First-principles data

At the r2SCAN+rVV10 with HSE06 band edges level, phosphorene on Mo0.75W0.25S2 (remark: this method failed a lab check: barrier for holes) shows a valence band offset Ev(bottom layer) − Ev(top layer) of -0.740 eV.
According to DFT (LDA), BaPb3Te4 (Cmmm) (remark: doubtful) has a me* of 0.12 m_e.
At the DFT (r2SCAN) level, GaAuRhBa2 (P4/nmm) shows an elastic constant C11 of 78.5 GPa, an elastic constant C12 of 35.5 GPa, an elastic constant C13 of 14.9 GPa, an elastic constant C33 of 28.4 GPa, an elastic constant C44 of 8.9 GPa and an elastic constant C66 of 33.7 GPa.
At the DFT (r2SCAN) level, Mo3V2Ti2 (R-3m) shows a Ti 3d contribution to N(EF) in states per eV per Ti atom of 0.90, a V 3d contribution to N(EF) in states per eV per V atom of 0.98 and a Mo 4d contribution to N(EF) in states per eV per Mo atom of 0.54.
At the r2SCAN+rVV10 and r2SCAN level, ScAgTe2 (P-3m1) shows an electron polaron coupling constant α of 0.586, an electron polaron binding energy of 13 meV, an electron polaron effective mass of 0.55 m_e, a hole Fröhlich coupling constant of 0.397, a hole polaron stabilization energy of 8.8 meV and a hole polaron effective mass of 0.27 m_e.
According to DFT-PBEsol, IrPtAg3Al5 (P4mm) has a density of states N(E) averaged over approximately EF ± 0.2 eV of 0.306 states/eV per atom.
According to r2SCAN + SOC, holes in ScNbCo2Bi2 (Pmn21) (remark: The undoped crystal's own electrons and holes change the coefficient by 10 μV/K or more up to 10¹⁹ per cm³ at 900 K, and the second set's often at heavier doping and lower temperature too. Those values hang on the gap, and on giving electrons and holes the same relaxation time. HSE06 gives these bands a gap of 1.01 eV) has a (S²σ/τ)_max at T = 300 K of 6.3 ×10¹⁰ W/(m K² s), a (S²σ/τ)_max at T = 600 K of 18 ×10¹⁰ W/(m K² s) and a (S²σ/τ)_max at T = 900 K of 31 ×10¹⁰ W/(m K² s).
At the DFT-PBEsol level, SnMgNa2Br6 (R3) shows a static dielectric constant κ of 12.6.
At the DFT (r2SCAN) level, Pt3YB (P2_1/m) shows an interband ε2 at 3 eV of 16 and an interband ε2 at 5 eV of 8.7.
According to r2SCAN+rVV10, CdPdBr5 (C2/c) has a per-atom electron population of the occupied Cd(4d) states of 10, a cadmium 4d band centre (filled states only, Fermi level at zero) of -8.00 eV, a per-atom electron population of the occupied Pd(4d) states of 8.7, a palladium 4d band centre (filled states only, Fermi level at zero) of -3.25 eV, a per-atom electron population of the occupied Br(4p) states of 5.4 and a bromine 4p band centre (filled states only, Fermi level at zero) of -2.43 eV.
According to r2SCAN+rVV10, melt-quenched amorphous C60H40 (2.467 g/cm3) (remark: a learned potential made the glass; the glass is under strong stress; this method failed its lab check; its conductivities tend to be low) has a κAF at 300 K of 1.58 W m-1 K-1 and a thermal diffusivity at 300 K of 0.804 mm²/s.
In the lab, LaBr3 (P63/m) shows a band gap of 5.9 eV. According to CAM-B3LYP, hexagonal LaBr3 (P63/m) (on the r2SCAN+rVV10 structure) has a computed Eg^dir of 7.60 eV.
According to DFT (r2SCAN), the (10-11) surface of Ni4Ga3Ge (R3) (no spin) has a surface energy γ of 1.41 J m-2.
According to DFT (r2SCAN), Gd24ScGa7O48 (Cm) has a K0 of 144 GPa.
At the PBEsol+DMFT at 600 K with a fixed double counting level, Co3MnTa2 (P6_3/mmc) (double counting: fixed, bands: pbesol, kelvin: 600) shows a magnetic-ion contribution to the states at the poorer edge of the DMFT gap (0 if there is no gap or a wide band sets it) of 0.00 %.
According to r2SCAN+rVV10, ScInS2 (R-3m) has a K0 of 55 GPa.